Calculated properties

Calculations on Mg6SnSiNF [F-43m] (-2.4% uniaxial strain along [111]) with PBEsol yield a V/N of 16 Å3/atom. With r2SCAN, we obtain for Mo₄HfC₅ [I4/m] a compression modulus of 282 GPa. In the lab, ZnO (P63mc) shows a defect level above the valence band of 0.2 eV (for Ag, acceptor, photoluminescence) and a defect level below the conduction band of 0.23 eV (for Ag, acceptor). Calculations on a substitutional Ag impurity at the Zn site in wurtzite zinc monoxide with HSE06 yield a (+/0) thermodynamic transition level above the valence band edge of 0.28 eV, a (+/0) thermodynamic transition level below the conduction band edge of 2.25 eV, a (0/-) thermodynamic transition level above the valence band edge of 1.14 eV and a (0/-) thermodynamic transition level below the conduction band edge of 1.39 eV. Calculations on n-type conduction in Al₃CuP₂Se₂ [P4̄m2] with r²SCAN + SOC (remark: The undoped crystal's own electrons and holes change the coefficient by 10 μV/K or more up to 10¹⁸ per cm³ at 900 K, and the second set's often at heavier doping and lower temperature too. Those values hang on the gap, and on giving electrons and holes the same relaxation time. r2SCAN usually makes a gap too narrow. HSE06 gives these bands a gap of 1.87 eV) yield a S (900 K, doping 1e+18 cm⁻³) of -610 μV K⁻¹, a S (900 K, doping 1e+19 cm⁻³) of -428 μV K⁻¹, a S (900 K, doping 1e+20 cm⁻³) of -236 μV K⁻¹ and a S (900 K, doping 1e+21 cm⁻³) of -86 μV K⁻¹. Calculations on Sn₃Zn₄CdHg₃PbO₁₆ [P1] with r2SCAN yield a V/N of 13 Å3/atom. Calculations on C4H4BrCu3N6 [P-1] with r²SCAN+rVV10 yield a heat of formation of 0.0 eV/atom. Calculations on FeInF₆ [P1̄] (-1.5% uniaxial strain along [11-20]) with r2SCAN yield a net spin moment of 0.0 Bohr magnetons per atom. Calculations on NbAg3 [P4/nmm] with vdW-DF-cx yield a N(E) within ~0.2 eV of EF of 0.455 states/eV per atom. With r²SCAN + SOC, we obtain for n-type conduction in BiSrO₃ [C2/c] (remark: The undoped crystal's own electrons and holes change the coefficient by 10 μV/K or more up to 10¹⁸ per cm³ at 900 K, and the second set's often at heavier doping and lower temperature too. Those values hang on the gap, and on giving electrons and holes the same relaxation time. r2SCAN usually makes a gap too narrow. HSE06 gives these bands a gap of 1.29 eV) a S (300 K, doping 1e+18 cm⁻³) of -451 μV K⁻¹, a S (300 K, doping 1e+19 cm⁻³) of -257 μV K⁻¹, a S (300 K, doping 1e+20 cm⁻³) of -96 μV K⁻¹ and a S (300 K, doping 1e+21 cm⁻³) of -35 μV K⁻¹. With r²SCAN+rVV10, we obtain for Ge₀.₂₅As₀.₁Se₀.₆₅ glass (remark: a learned potential made the glass) a mass density (ρ) of 4.170 g cm⁻³, an elastic modulus of 13.952 GPa, a mean coordination number (MCN) of 2.593, an average bond length d_avg of 2.391 Å and a formation energy per atom of -0.164 eV/atom. With HISS, we obtain for Mo₃S₃SeTe₂ [Cm] a computed lowest direct bandgap of 1.352 eV. With r2SCAN, we obtain for InNb₄Ti [Cmmm] a heat of formation of -0.1 eV/atom. Calculations on Ce2Fe2O3S2 [I4/mmm] with r2SCAN yield a Fe–O nearest-neighbor distance of 2.00 Å, a Ce–O nearest-neighbor distance of 2.34 Å and a Fe–S nearest-neighbor distance of 2.60 Å. With r2SCAN, we obtain for Gd₂Ba₃P₄S₁₆ [Pbcn] a computed band gap of 2.5 eV. With r2SCAN, we obtain for Ni8Ir [I4/mmm] a heat of formation of 0.0 eV/atom. With vdW-DF2, we obtain for Au₃PdLiC₆N₆ [P312] (remark: doubtful: the average over energy may be far from the value at the Fermi level itself, and can even change the other way) a N(E) within ~0.4 eV of EF of 0.340 states/eV per atom. Calculations on As₀.₂₆Te₀.₅Se₀.₂₄ glass with r²SCAN+rVV10 (remark: a learned potential made the glass; this method failed its lab check; its conductivities tend to be low) yield a harmonic (Allen-Feldman) thermal conductivity at 600 K of 0.132 W/(m K). Measurements on SnSe2 (P-3m1) find a volume of 25.64 Å³/atom (diffraction). Calculations on stannic selenide [R3̄m] with r²SCAN+rVV10 yield a V/N of 27 Å3/atom. Calculations on Cs4AgAuF [P21/m] with r2SCAN yield an Ag 4d partial density of states at the Fermi level per eV per Ag atom of 0.003, an Au 5d partial density of states at the Fermi level per eV per Au atom of 0.008 and a F 2p partial density of states at the Fermi level per eV per F atom of 0.023. With AM05, we obtain for YAsTe [P4/nmm] (at 3 GPa) a N(E) within ~0.2 eV of EF of 0.336 states/eV per atom. Calculations on Sn₂Ga₃FeSc₃ [P6̄2m] with r2SCAN yield a N(EF) with SOC of 0.15 per eV per atom. Calculations on Zr2NbAl [P4/mmm] with r2SCAN yield a small-sphere absorption in water over the 400–700 nm range of 12 μm²/μm³ and a small-sphere absorption in water over the 700–1350 nm range of 5.4 μm²/μm³. Experiment gives bulk InCd2CuSe4 (alloy, F-43m) a band gap of 1.05 eV. With r²SCAN+D3(BJ), we obtain for the (010) InCd₂CuSe₄ surface [Cm] (10.5 Å film) a computed lowest direct bandgap of 0.722 eV. Calculations on Rb3Ce2BiSe6 [C2/m] with r²SCAN+rVV10 yield a Bi–Se nearest-neighbor distance of 2.98 Å, a Ce–Se nearest-neighbor distance of 2.99 Å and a Rb–Se nearest-neighbor distance of 3.43 Å. Calculations on Sm₂NiGeRu₂O₁₂ [P312] (double counting: following, kelvin: 600) with PBEsol+DMFT at 600 K, paramagnetic (remark: 4f levels left out; 4f moments left out) yield a DMFT spectral gap in the paramagnetic state of 0.8 eV, a max. long-lived local moment mz (DMFT, PM phase) of 2.42 μB and a maximum root-mean-square z component of the instantaneous local moment in DMFT of 2.73 μB. With r2SCAN, we obtain for YNi5Sn2 [Immm] an Y 4d partial density of states at the Fermi level per eV per Y atom of 0.48, a Ni 3d partial density of states at the Fermi level per eV per Ni atom of 0.88, a Sn 5s partial density of states at the Fermi level per eV per Sn atom of 0.053 and a Sn 5p partial density of states at the Fermi level per eV per Sn atom of 0.44. Calculations on PtAu2Sb6 [P-31m] with r²SCAN+rVV10 yield a Pt–Sb nearest-neighbor distance of 2.72 Å and an Au–Sb nearest-neighbor distance of 2.76 Å. Calculations on ordered Sn₀.₆₂₅Si₀.₃₇₅ [P4̄m2] (+3.38% shear strain between [110] and [001]) with r2SCAN yield a computed band gap of 0.0 eV. When TbCuSO7H3 (Pnma) is measured, the volume is 10.64 Å³/atom (223 K, diffraction). With r²SCAN+U, we obtain for TbCuSO₇H₃ [Pnma] a V/N of 11 Å3/atom. Calculations on Y2Ge2O7 [P21/m] with r²SCAN+rVV10 yield a compression modulus of 105 GPa. With r2SCAN, we obtain for K substituting for Sr (16-fold site) in Sr3Ag11 [C2/m] (1 in 6) a N(E) within ~0.4 eV of EF of 0.313 states/eV per atom. With r²SCAN shifted to the HSE06 gap, we obtain for Sn₂Pt₂TaSc [Pmn2₁] a na(589 nm) of 5.44, a refractive index at 589 nm for light polarized along b of 5.91 and a nc(589 nm) of 5.48.